DFT results

Within an estimate of Ce³⁺'s light (r2SCAN+U ΔSCF and a learned potential's force constants), tetragonal NaY₂Al₃Hf₂O₁₂ [I4₁/acd] is found to have an estimated Stokes shift of Ce³⁺ of 0.24 eV and an estimated width of each of Ce³⁺'s two emission bands at 300 K of 209 meV.
Within an estimate of Ce³⁺'s light (r2SCAN+U ΔSCF and a learned potential's force constants), monoclinic BaSrMgSi₂O₇ [P2₁] is found to have an estimated Stokes shift of Ce³⁺ of 0.15 eV and an estimated width of each of Ce³⁺'s two emission bands at 300 K of 156 meV.
Within an estimate of Ce³⁺'s light (PBEsol ΔSCF and a learned potential's force constants), LaYB2O6 [P-1] is found to have an estimated Stokes shift of Ce³⁺ of 0.11 eV and an estimated width of each of Ce³⁺'s two emission bands at 300 K of 139 meV.
Within an estimate of Ce³⁺'s light (r2SCAN+U ΔSCF and a learned potential's force constants), monoclinic Gd₂ZrO₅ (gadolinium zirconium oxide) [C2/c] (remark: in a strongly distorted host) is found to have an estimated Stokes shift of Ce³⁺ of 0.54 eV and an estimated width of each of Ce³⁺'s two emission bands at 300 K of 306 meV.